DFT results

According to r²SCAN, Mn2SnSe4 (space group Cmmm, no. 65) has a cell volume per atom of 23.1 Å³ per atom.
As measured, Ba5(AsO4)3Cl (P63/m) has a volume of 17.79 Å³/atom (298 K, diffraction). At the r²SCAN level, Ba5(AsO4)3Cl apatite shows a cell volume per atom of 17.9 Å³ per atom.
At the DFT-LDA level, Rb2ZrClI3Br2 (space group Cm) shows a cell volume per atom of 34.0 Å³ per atom.
At the r²SCAN level, Pb6CdSnSe8 (space group P2/m, no. 10) (under uniaxial strain of -1% in the [100] direction) shows a cell volume per atom of 28.3 Å³ per atom.
According to r²SCAN, SrAgMgF6 (space group P42nm, no. 102) has a cell volume per atom of 14.7 Å³ per atom.
According to r2SCAN+rVV10, SrInI3 (space group Cmcm, no. 63) has a cell volume per atom of 41.9 Å³ per atom.
At the HSE level, Nb2Fe3Mo (space group R-3m) shows a cell volume per atom of 13.4 Å³ per atom.
According to r²SCAN, YCoSn (space group Pnma, no. 62) has a cell volume per atom of 21.1 Å³ per atom.
At the PET-OMat-S (machine-learned potential) level, B3P2Sb (space group P3m1, no. 156) ((0001) in-plane biaxial strain of -0.75%) shows a cell volume per atom of 13.7 Å³ per atom.
According to M06-SX, BaV2F6 (space group P-31m) (remark: not the ground state) has a cell volume per atom of 16.4 Å³ per atom.
According to MS0, HfCuSi2 (space group P4/nmm, no. 129) has a cell volume per atom of 14.9 Å³ per atom.
According to r2SCAN+rVV10, Bi4O5Cl2 (space group P21/c, no. 14) has a cell volume per atom of 21.0 Å³ per atom.
According to DFT-LDA, PtHgTl (space group P-62m, no. 189) has a cell volume per atom of 20.1 Å³ per atom.
According to r²SCAN, LiAm(CN2)2 (space group P21/m, no. 11) has a cell volume per atom of 12.1 Å³ per atom.
According to r²SCAN, CrNi3 (space group Pmmm) (+1.5% biaxial strain in the (001) plane) has a cell volume per atom of 11.3 Å³ per atom.
At the r²SCAN level, ZnBeS2 (space group Pna21, no. 33) shows a cell volume per atom of 16.8 Å³ per atom.